Simulation summary

| compound | space group | system | method | remark | result | observed |
|---|---|---|---|---|---|---|
| Sr2SnSb2 | P4/mbm | (100) surface, 8.2 Å film | HSEsol+SOC | doubtful: it includes the strain energy of another functional's geometry | surface energy 0.52 J/m² | - |
| BaZn2O3 | Immm | interstitial Mg | r2SCAN, against HSE06's band edges | - | defect's donor level, below the conduction-band bottom 0.39 eV; defect's deepest level, from the nearer band edge 0.39 eV | - |
| SrZr(BO3)2 | R-3 | - | HSE06, on the structure from r2SCAN | - | electronic permittivity in HSE06 3.08 | - |
| In2GaPSb2 | P-4m2 | on the lattice of In2GaAsSb2 | DFT-r2SCAN | - | lowest optical phonon at the zone centre (negative if imaginary) 36.32 cm⁻¹ | - |
| Rh<sub>3</sub>PtCu<sub>4</sub> | P2/m, no. 10 | under 4 GPa | DFT-r2SCAN | - | lattice constant a 5.310 Å; lattice constant b 2.668 Å; lattice constant c 7.206 Å; density 12.33 g/cm³; mean distance to the nearest neighbour 2.565 Å; shortest distance from Cu to its first shell of neighbours 2.531 Å | - |
| La<sub>2</sub>Ni<sub>4</sub>GeP<sub>3</sub> | P-4m2, no. 115 | - | DFT-r2SCAN | - | electron phonon coupling lambda 0.61; three lowest branches share of lambda 37 %; superconducting temperature 2.5 K; superconducting temperature anisotropic 4.2 K; superconducting temperature by McMillan's formula 2.8 K; superconducting temperature by Allen and Dynes formula 2.9 K | - |
| ScVP(001) | Pnma, no. 62 | - | DFT-r2SCAN | - | surface energy 1.98 J/m² | - |
| SrAgGa2 | R-3m | - | DFT-r2SCAN | - | wavelength (dip in reflectance) 470 nm; reflectance (dip in reflectance) 37 % | - |
| Li<sub>2</sub>O (111) with a Bi (0001) overlayer | - | - | r2SCAN+rVV10 | - | spacing 2.90 Å | - |
| D019 Mn<sub>3</sub>Ge | - | +1.6% (0001) biaxial strain | LDA+SOC | - | density of states within about 0.2 eV of the Fermi level 1.645 states/eV per atom; largest spin moment on one atom 2.587 μB; largest orbital moment on one atom, in size 0.016 μB | unstrained Mn3Ge (hexagonal, breathing kagome, P63/mmc): ordered moment = 2.2 μB (for Mn, 10 K, polarized neutron diffraction) |
| MgMnIr<sub>4</sub>Ga<sub>2</sub> | P4/mmm, no. 123 | - | DFT-r2SCAN | - | electrons per atom (filled shells, Mn 3d) 5.5; band centre from the Fermi level (filled shells, Mn 3d) -3.06 eV; electrons per atom (filled shells, Ir 5d) 8.2; band centre from the Fermi level (filled shells, Ir 5d) -3.08 eV; electrons per atom (filled shells, Ga 4s) 1.2; band centre from the Fermi level (filled shells, Ga 4s) -7.96 eV | - |
| Sr<sub>2</sub>Ni<sub>7</sub> | R-3m, no. 166 | - | DFT-r2SCAN | - | electrons per atom (filled shells, Ni 3d) 8.9; band centre from the Fermi level (filled shells, Ni 3d) -1.76 eV | - |